Reported measurements

[measured] NH6ZnC3PO5 (P21/c, Z = 4, 293 K, diffraction): conventional cell volume = 670.9 Å³, or 9.87 Å³ per atom
[measured] AlCuO2 (R-3m, hexagonal axes, 12 atoms per cell, diffraction): conventional cell volume = 120.5 Å³, or 10.04 Å³ per atom
[measured] CrF3 (VF3 type, R-3c, hexagonal axes, 24 atoms per cell): conventional cell volume = 284.9 Å³, or 11.87 Å³ per atom
[measured] LiH2C2O3 (C2221, 64 atoms per cell, 120 K, diffraction): conventional cell volume = 610.6 Å³, or 9.54 Å³ per atom
[measured] LaIr2Ge2 (CaBe2Ge2 type, P4/nmm, 10 atoms per cell): conventional cell volume = 185 Å³, or 18.50 Å³ per atom
[measured] C5H7O2Br (P212121, 60 atoms per cell, 100 K, diffraction): conventional cell volume = 613.6 Å³, or 10.23 Å³ per atom
[measured] EuFe4Cu3O12 (Im-3, 40 atoms per cell, 100 K, diffraction): conventional cell volume = 400.8 Å³, or 10.02 Å³ per atom
[measured] ScCrO3 (Pnma, 20 atoms per cell, 1.5 K, neutron powder diffraction): conventional cell volume = 199.1 Å³, or 9.96 Å³ per atom
[measured] La16Al13 (hexagonal La16Al13 type, P-62m, 29 atoms per cell, Guinier powder XRD): conventional cell volume = 817.7 Å³, or 28.20 Å³ per atom
[measured] FeCuSO (P4/nmm, Z = 2, 296 K, diffraction): conventional cell volume = 126.3 Å³, or 15.78 Å³ per atom
[measured] Rb2Cd2(SO4)3 (langbeinite, P213, Z = 4): conventional cell volume = 1119 Å³, or 14.72 Å³ per atom
[measured] AmOCl (tetragonal, P4/nmm, 6 atoms per cell): conventional cell volume = 108.5 Å³, or 18.08 Å³ per atom
[measured] Yb2Ni21B6 (Fm-3m, 116 atoms per cell, 298 K): conventional cell volume = 1203 Å³, or 10.37 Å³ per atom
[measured] YbCrO3 (Pnma, Z = 4, powder, X-ray diffraction): conventional cell volume = 212.5 Å³, or 10.63 Å³ per atom
[measured] PrCuSe2 (P21/c, 16 atoms per cell, diffraction): conventional cell volume = 357.1 Å³, or 22.32 Å³ per atom
[measured] Mn6AgP7O24 (P21/m, 76 atoms per cell, diffraction): conventional cell volume = 928 Å³, or 12.21 Å³ per atom
[measured] CeNi2Ge2 (I4/mmm, 10 atoms per cell, X-ray diffraction): conventional cell volume = 170 Å³, or 17.00 Å³ per atom
[measured] RbCl (NaCl structure, Fm-3m, 8 atoms per cell): conventional cell volume = 283.6 Å³, or 35.45 Å³ per atom
[measured] RbReO4 (H0_4, I41/a, Z = 4): conventional cell volume = 446.1 Å³, or 18.59 Å³ per atom
[measured] LaSCl (Pbcm, Z = 24, diffraction): conventional cell volume = 2017 Å³, or 28.01 Å³ per atom
[measured] Mn2VAl (L2_1, Fm-3m, Z = 4): conventional cell volume = 208.7 Å³, or 13.05 Å³ per atom
[measured] Yb5Ge3 (P63/mcm, Z = 2, diffraction): conventional cell volume = 396.8 Å³, or 24.80 Å³ per atom
[measured] Tl2Ba2CaCu2O8 (2212, I4/mmm, 30 atoms per cell): conventional cell volume = 434.4 Å³, or 14.48 Å³ per atom
[measured] U3Cu2H10C2O20 (P-1, 37 atoms per cell, diffraction): conventional cell volume = 421 Å³, or 11.38 Å³ per atom